Within DFT-HSE06, triclinic FeNi2Pt3 [#1] (ordered, space group P1) is found to have a magnetic moment of 1.1 μB/atom.
tetragonal Au3NaTe4Zr [#111] was studied in Hartree-Fock (remark: doubtful: it includes the strain energy of another functional's geometry), where its relative energy E_rel (reference: P-43m ordering) equals 166.3 meV atom⁻¹.
tetragonal gadolinium orthoniobate was studied in DFT-r2SCAN, where its theoretical E_gap equals 4.4 eV. As measured, GdNbO4 (monoclinic fergusonite, C2/c) has a band gap of 4.93 eV (powder, UV-vis diffuse reflectance).
Within DFT-r2SCAN, La3Si2O [C2/c] is found to have a reflectance trough wavelength of 680 nm and a R at the reflectance dip of 40 %.
Within r2SCAN+rVV10 with HSE06 band edges, an O-for-P substitution in CuPt-ordered InAs0.5P0.5 (defect formation energy minimized over growth conditions) is found to have an energy of defect formation with the Fermi level at the gap centre of 1.56 eV.
Within DFT-r2SCAN, hexagonal Al5Ba2SnSr3 [#187] is found to have a spectral reflectance R(λ) at 450 nm of 52 %, a spectral reflectance R(λ) at 550 nm of 50 %, a spectral reflectance R(λ) at 633 nm of 55 % and a spectral reflectance R(λ) at 650 nm of 55 %.
Within DFT-r2SCAN, Y2Pt5Cu2Zn [P4/mbm] is found to have an Y 4d contribution to N(EF) in states per eV per Y atom of 0.39, a Pt 5d contribution to N(EF) in states per eV per Pt atom of 0.21, a Cu 3d contribution to N(EF) in states per eV per Cu atom of 0.075 and a Zn 3d contribution to N(EF) in states per eV per Zn atom of 0.004.
Within DFT-r2SCAN, monoclinic Pb4SSe2Te [#12] (biaxially strained by -1.5% in the (001) plane) is found to have a unit cell dimension a of 14.38 Å, a lattice constant b of 4.330 Å, a unit cell dimension c of 7.702 Å, a mass density of 8.078 g/cm3, an average nearest-neighbour interatomic distance of 3.050 Å and a minimum first-shell coordination distance d_min of S of 3.003 Å.
amorphous Ho0.9Zr0.1O1.55 on 4H-SiC was studied in r2SCAN with hybrid band edges (remark: a learned potential made the glass; this method failed a lab check: barrier for electrons; 4f levels left out), where its conduction band offset of the insulator with respect to the semiconductor equals 0.024 eV.
Within DFT-r2SCAN, orthorhombic CaGeNi2 [#59] is found to have a theoretical E_gap of 0.0 eV.
Within DFT-r2SCAN, trigonal RbK2CmV2O8 [#164] is found to have a hole eff. mass (ab plane) of 6.3 m0.
The (011) facet of orthorhombic NiRuSc [#74] (half a layer of Sc termination above Ru and, on the other side, half a layer of Sc termination above Ni2Ru) was studied in DFT-r2SCAN, where its averaged surface energy E_surf equals 2.33 J/m^2 and its mean direction-averaged surface stress (tensile positive) equals 2.6 N/m.
trigonal IrOsSbZr2 [#156] was studied in DFT-r2SCAN, where its magnetic moment equals 0.0 μB/atom.
Within a learned potential, harmonic, on a structure that the potential relaxed and DFT didn't, La6YCd [R32] is found to have a wavenumber of the lowest-lying q = 0 optical phonon computed with an ML potential (negative for an unstable mode) of 7 cm⁻¹, an ω_max(Γ) (MLIP, no LO-TO splitting) of 120 cm⁻¹, a lowest phonon frequency at cell-doubling wavevectors from a machine-learning potential (negative if imaginary) of 29 cm⁻¹, a largest imaginary phonon frequency from a machine-learning potential (given as negative, 0 if none) of 0 cm⁻¹, a highest phonon wavenumber calculated with a machine-learning force field of 123 cm⁻¹ and an average vibrational frequency calculated with a machine-learned force field of 73 cm⁻¹.
Within DFT-r2SCAN, TaAuAl [I4mm] is found to have an E_f of -0.3 eV per atom.
A neutral C interstitial in tetragonal La2Sb2Y [#127] (pure-element reservoirs, 30-atom supercell) was studied in PET-MAD-S 1.6 (machine-learned potential), where its formation energy equals -0.5 eV.
Within DFT-r2SCAN, TiNbB3 [Cmcm] is found to have an elastic modulus c11 of 477 GPa, an elastic modulus c12 of 137 GPa, an elastic modulus c13 of 128 GPa, an elastic modulus c22 of 594 GPa, an elastic modulus c23 of 96.8 GPa and an elastic modulus c33 of 615 GPa.
β-silver(I) iodate was studied in r2SCAN+rVV10, where its shortest I–O distance equals 1.83 Å and its shortest Ag–O distance equals 2.34 Å.
Within DFT-r2SCAN, Pr2Pd2Pb [P4/mbm] is found to have a Pr 5d contribution to N(EF) in states per eV per Pr atom of 0.76, a Pd 4d contribution to N(EF) in states per eV per Pd atom of 0.14, a Pb 6s contribution to N(EF) in states per eV per Pb atom of 0.032 and a Pb 6p contribution to N(EF) in states per eV per Pb atom of 0.48.
Within DFT-r2SCAN, orthorhombic AuMg6Sn2 [#71] is found to have a bare intraband plasma frequency ħω_p of 4.51 eV, a smallest eigenvalue of the unscreened plasma frequency tensor of 4.25 eV, a lowest plasmon frequency of 11.25 eV, a solar absorptance αs (opaque) of 45 %, a light transmittance τv of a 10 nm layer of 33 % and a spectral width of the hyperbolic regime of 0.00 eV.
trigonal Au3C3La [#164] was studied in DFT-r2SCAN, where its E_f equals -0.4 eV per atom.
Within r2SCAN shifted to the HSE06 gap with spin–orbit coupling, monoclinic I6KRb3Tl2 [#12] is found to have a refractive index at 589 nm normal to the ab plane of 1.99, a refractive index for 589 nm light polarised parallel to the b-axis of 2.01 and an index of refraction for a-polarized light (589 nm) of 2.01.
Within PET-OMat-S (machine-learned potential), orthorhombic CoPS (cobalt phosphosulphide) [#31] is found to have a lowest zone-centre optic mode frequency (negative when imaginary) of 190.9 cm⁻¹.
Within DFT-r2SCAN, Ni3Sn-type InTi3 is found to have an atomic volume of 18 Å3/atom.
orthorhombic In2Pt2RhSnY3 [#38] was studied in DFT-r2SCAN, where its E_f equals -1.1 eV per atom.
delafossite CuO2Sm was studied in DFT-r2SCAN, where its first moment of the normalized samarium partial phonon density of states equals 129 cm⁻¹, its first moment of the normalized copper partial phonon density of states equals 160 cm⁻¹ and its first moment of the normalized oxygen partial phonon density of states equals 425 cm⁻¹.
Within r2SCAN+rVV10, rhombohedral S2Sb2Se [#166] is found to have a B0 of 36 GPa.
The (101) facet of tetragonal As2Ca4S [#122] (half a layer of As termination above CaS, from the bulk band edges) was studied in DFT-r2SCAN, where its CBM depth below vacuum equals 2.0 eV.
A S-for-Al substitution in glassy Al–Hf–O (25 at.% Al, 12.5 at.% Hf and 62.5 at.% O) (averaged over sites) was studied in DFT-HSE06 (remark: this method failed its lab check; a learned potential made the glass), where its E(3+/+) - E_VBM equals 2.28 eV and its E_CBM - E(3+/+) equals 3.45 eV.
A pair made of a H interstitial and an Y-for-Zr substitution in ordered Hf0.5Zr0.5O2 [#7] (ordered arrangement of the alloy atoms) was studied in DFT-HSE06, where its pairing energy (Fermi energy at mid-gap, isolated defects minus complex) equals 0.21 eV, its pairing energy (Fermi energy at the conduction band edge, isolated defects minus complex) equals 0.17 eV and its pairing energy (neutral defects, isolated defects minus complex) equals 4.88 eV.
Within DFT-r2SCAN, Y2Ni2Sb [P4/mbm] is found to have a Fermi-level density of states g(EF) in the presence of SOC of 0.62 per eV per atom.
Within r2SCAN+rVV10, P-3m1 Sc2C(0001) on P-31c Ti3O(0001) is found to have an ideal work of separation of 3.17 J/m^2, a closest atomic contact across the interface of 2.93 Å and a work function difference (film minus the substrate) of -0.520 eV.